Simulation summary

Sr2Ni9Ga [Cmmm], Cd substituting for Ga, 1 in 4 / GGA-PBEsol / lattice constant a: 4.974 Å / lattice constant b: 8.787 Å / lattice constant c: 7.817 Å / mean distance from the doped site to its 8 nearest neighbours: 2.610 Å / change in volume per atom: 1.049 %
Pb5S5SnTe [P3m1, trigonal], under biaxial strain of -1% in the (0001) plane / r2SCAN+rVV10 / lattice constant a: 4.094 Å / lattice constant c: 23.12 Å / density: 7.140 g/cm³ / mean distance to the nearest neighbour: 2.856 Å / shortest distance from Sn to its first shell of neighbours: 2.998 Å / longest distance from Sn to its first shell of neighbours: 3.179 Å
Fe6Al3VSi2 [Cmmm], -0.8% uniaxial strain along [001] / r²SCAN / lattice constant a: 3.952 Å / lattice constant b: 11.85 Å / lattice constant c: 5.593 Å / density: 6.633 g/cm³ / mean distance to the nearest neighbour: 2.389 Å / shortest distance from Al to its first shell of neighbours: 2.440 Å
Ga2AlAsSb2 [Pm], Zn substituting for Ga (site 1 of 4), 1 in 8 / r²SCAN / lattice constant a: 7.358 Å / lattice constant b: 4.189 Å / lattice constant c: 10.41 Å / mean distance from the doped site to its 4 nearest neighbours: 2.583 Å / change in volume per atom: -0.496 %
Cs4O5Sb2 [Cm, monoclinic] / HSE / lattice constant a: 10.84 Å / lattice constant b: 7.009 Å / lattice constant c: 8.210 Å / density: 4.611 g/cm³ / mean distance to the nearest neighbour: 2.334 Å / β of the conventional cell: 99.14 °
Cu2GaY4Zn [R-3m, rhombohedral] / r²SCAN / lattice constant a: 4.979 Å / lattice constant c: 24.47 Å / density: 5.859 g/cm³ / mean distance to the nearest neighbour: 3.014 Å
CsTe3TmZn [Cmcm, orthorhombic] / LAK / lattice constant a: 4.456 Å / lattice constant b: 17.207 Å / lattice constant c: 11.771 Å [experiment: a = 4.347, b = 16.712, c = 11.516 Å (153 K, diffraction, on the paper's own axes)]
Co6Ir3MoNb2 [Pmmm, orthorhombic], under biaxial strain of +1.2% in the (001) plane / GGA-PBEsol / lattice constant a: 3.732 Å / lattice constant b: 3.739 Å / lattice constant c: 10.94 Å / density: 13.19 g/cm³ / mean distance to the nearest neighbour: 2.575 Å / shortest distance from Nb to its first shell of neighbours: 2.525 Å
F2S3SnSr2 [Pnma, orthorhombic] / rVV10 / lattice constant a: 5.988 Å / lattice constant b: 19.073 Å / lattice constant c: 5.966 Å [experiment: a = 5.936, b = 18.842, c = 5.949 Å (diffraction, on the paper's own axes)]
Al4C6Hf2Nb [R-3m, rhombohedral] / r²SCAN / lattice constant a: 3.289 Å / lattice constant c: 48.58 Å
GaAl5N5P [R3] / GGA-PBEsol / lattice constant a: 5.624 Å / lattice constant c: 15.71 Å
ErSi [Cmcm] / GGA-PBE / lattice constant a: 4.230 Å / lattice constant b: 10.439 Å / lattice constant c: 3.803 Å [experiment: a = 4.195, b = 10.353, c = 3.779 Å (diffraction, on the paper's own axes)]